Computed values

We ran HSE on a vacancy of C next to a vacancy of C in 4H-SiC (P63mc) and found that its pair binding energy for Fermi energy at the valence band edge (energy released on pairing) is -1.39 eV, its pair binding energy for Fermi energy at mid-gap (energy released on pairing) is 1.22 eV, its pair binding energy for Fermi energy at the conduction band edge (energy released on pairing) is 1.12 eV and its pair binding energy for neutral defects (energy released on pairing) is 1.66 eV.
When NdZnAsO (P4/nmm) is calculated with HSE, the phonon thermal conductivity in the direction of highest conductivity at room temperature from HSE06 Boltzmann transport calculations is 7.89 W/mK.
When Ca3 Mg1 N6 Pa2 (C2/m) is calculated with r²SCAN + spin-orbit coupling, the valence-band spin splitting is 0.00 meV, the valence-band linear Rashba/Dresselhaus spin-splitting coefficient is 0.00 eV Å, the conduction band spin-splitting energy is 0.00 meV and the linear spin-splitting coefficient of the conduction band is 0.00 eV Å.
When Nb5 Ru1 Ta4 (P4/mmm) is calculated with r²SCAN, the 5d-projected local density of states at the Fermi level per eV per tantalum atom is 0.93, the 4d-projected local density of states at the Fermi level per eV per niobium atom is 0.91 and the 4d-projected local density of states at the Fermi level per eV per ruthenium atom is 0.45.
When Be1 Ca1 H1 P1 (P3m1) is calculated with r²SCAN, the m* of holes parallel to the (001) plane is 0.44 m₀ and the m_h* along c is 0.55 m₀.
When Au2 Mg1 O4 (C222_1) is calculated with r²SCAN, the net spin moment is 0.00 μB/atom.
When ordered Ga0.75Al0.25N (Pmn2_1) is calculated with r²SCAN, the cell volume per atom is 11.1 Å³/atom.
We ran BLYP on Ba2SrPbPt2O6 (Cm) (remark: doubtful) and found that its m_e* is 0.40 m₀.
When F on O's site in Bi2WO4(TeO3)2 (C2/c) (site 8f at 0.22 -0.0 0.45) is calculated with r²SCAN+rVV10 with HSE06 band edges, the 0–0 transition energy for hole capture starting from charge state -1 is 2.40 eV, the relaxation energy for hole capture in charge state -1 is 0.98 eV, the peak emission energy E_em for hole capture at charge -1 (if radiative) is 1.42 eV and the emission FWHM at room temperature for hole capture in charge state -1 is 0.59 eV.
We ran r²SCAN on bridgmanite (MgSiO3) (Pnma) and found that its C44 is 177 GPa, its C55 is 150 GPa and its C66 is 204 GPa.
We ran HSE on triclinic bismuth tantalate and found that its calculated width of the largest electronic gap close to E_F is 4.080 eV and its calculated energy gap between occupied and unoccupied states is 4.080 eV. Measurements on it find a band gap of 2.77 eV (powder, UV-visible diffuse reflectance).
When a vanadium-on-zirconium substitution (site 1 of 2) in ordered ZrIn0.5Al0.5 (I-4m2) (1 in 18) is calculated with HISS, the density of states within about 0.4 eV of the Fermi energy is 0.344 states/eV per atom.
We ran r²SCAN+U+rVV10 on Br8 Mn1 Sn2 Sr1 (P2/m) and found that its nearest-neighbour Mn–Br distance is 2.69 Å, its nearest-neighbour Sn–Br distance is 2.96 Å and its nearest-neighbour Sr–Br distance is 3.01 Å.
When Sc1 V1 Zn4 (F-43m) is calculated with r²SCAN, the 3d-projected local density of states at the Fermi level per eV per scandium atom is 0.44, the 3d-projected local density of states at the Fermi level per eV per vanadium atom is 0.72 and the 3d-projected local density of states at the Fermi level per eV per zinc atom is 0.009.
We ran r²SCAN+U on Mg2 Ni1 O3 (Immm) (at 600 K) and found that its κ_L is 14 W/mK, its isotopically pure lattice thermal conductivity is 14 W/mK, its lattice thermal conductivity at a grain size of 100 nm is 8.3 W/mK, its thermal diffusivity due to phonons is 3.4 mm²/s, its ρc_v is 4.17 MJ/(m³ K) and its heat-capacity-weighted phonon–phonon linewidth in per cent of frequency is 2.4.
When O5 Sc2 Sr2 (P4/mmm) (-2% uniaxial strain along [100]) is calculated with SCAN+rVV10 (remark: doubtful), the hole eff. mass (directional harmonic avg.) is 1.165 m₀.
When Ca1 Ge1 S2 (Pmc2_1) is calculated with r²SCAN, the calculated minimum direct band gap is 0.84 eV.
We ran r²SCAN on F6 In1 Na2 Tl1 (R3) (+4.5% shear strain between [0001] and [11-20]) (remark: without LO-TO splitting) and found that its top zone-centre optical mode is 472 cm⁻¹.
When silver aluminum selenide (P-4m2) is calculated with r²SCAN, the calculated direct band gap is 1.313 eV. When AgAlSe2 (I-42d) is measured, the band gap is 2.55 eV.
We ran r²SCAN on Al2 Y3 (P4/mbm) and found that its mean Bader atomic volume of yttrium is 21.2 Å³ and its mean Bader atomic volume of aluminum is 35.3 Å³.
We ran r²SCAN on Mo1 Na1 O8 Pu1 S1 (I-4) and found that its n-type DOS effective mass is 2.3 m₀, its conduction-band effective DOS at room temperature is 8.7e+19 cm⁻³, its spacing of the two lowest conduction bands in the spin channel of the CBM is 0.23 eV, its ΔE from CBM to opposite-spin CBM is 0.72 eV, its m_h* is 38 m₀ and its hole DOS mass m_dh is 17 m₀.
When Ca1 O6 V4 (C2/c) is calculated with r²SCAN+U, the formation energy from the elements is -2.54 eV atom⁻¹.
We ran WC on Au4 Ni1 (I4/mmm) and found that its density of states within about 0.2 eV of the Fermi energy is 0.502 states/eV per atom.
When Au2 Ba1 P2 (I4/mmm) is calculated with WC, the density of states within about 0.2 eV of the Fermi energy is 0.214 states/eV per atom.
We ran r²SCAN on La3 Ni3 Sn1 (P6_3/m) and found that its density of states at the Fermi energy is 0.60 per eV per atom.
When Co3 Sn4 (C2/m) is calculated with r²SCAN, the G is 54 GPa.
We ran r²SCAN + spin-orbit coupling on Ga13 Nb5 (Cmmm) (remark: The undoped crystal's own electrons and holes change the coefficient by 10 μV/K or more up to 10²¹ per cm³ at 300 K, up to 10²¹ at 600 K and up to 10²¹ at 900 K, and the second set's often at heavier doping and lower temperature too. Those values hang on the overlap, and on giving electrons and holes the same relaxation time. HSE06 gives these bands no gap) and found that its S (undoped, 300 K) is 11 uV/K, its S (undoped, 600 K) is 22 uV/K and its S (undoped, 900 K) is 32 uV/K.
We ran r²SCAN+U on NiScF6 (R-3) and found that its rms displacement of Ni along c at 298 K is 0.076 Å, its root-mean-square displacement of nickel perpendicular to the c axis at 298 K is 0.079 Å, its rms displacement of Sc along c at 298 K is 0.079 Å, its root-mean-square displacement of scandium perpendicular to the c axis at 298 K is 0.084 Å, its rms displacement of F along c at 298 K is 0.117 Å and its root-mean-square displacement of fluorine perpendicular to the c axis at 298 K is 0.113 Å.
We ran TPSS on cubic antiperovskite Sr3SnO (-3% biaxial strain in the (001) plane) and found that its E(ε) − E(0) is 17.23 meV/atom and its mean in-plane normal stress in the tension-positive convention is -3.566 GPa.
When Cu1 Ni1 O8 S2 (P2_1/c) is calculated with r²SCAN+U, the highest spin moment in any atom-centred sphere is 1.73 μ_B, the average spin splitting in the highest 1 eV of occupied states is 0.028 eV, the avg. spin splitting (CBM to CBM + 1 eV) is 0.002 eV and the min E(other magnetic orders) − min E(altermagnetic orders) is 2.2 meV per magnetic atom.
We ran r²SCAN on BaBiO3 (P-1) and found that its strong-absorption onset (α = 10 μm⁻¹) is 1.214 eV, its power reflection coefficient at 589 nm is 9.067 %, its n at 589 nm is 1.595, its extinction coefficient at 589 nm is 0.531, its n at 193 nm is 2.189 and its extinction coefficient at 193 nm is 0.937.
We ran r²SCAN on YLu (P-3m1) (4 + 4 superlattice) and found that its formation energy from the elements is 0.01 eV atom⁻¹.